Laboratory data

- FePd3 (AuCu3 type, Pm-3m, Z = 1, 296 K, partially ordered, 12% Pd on Fe sites, X-ray powder diffraction): volume of the conventional unit cell (lab-measured) 57.24 Å³, or 14.31 Å³ per atom
- ErTlS2 (R-3m, hexagonal axes, Z = 3, diffraction): volume of the conventional unit cell (lab-measured) 304.9 Å³, or 25.41 Å³ per atom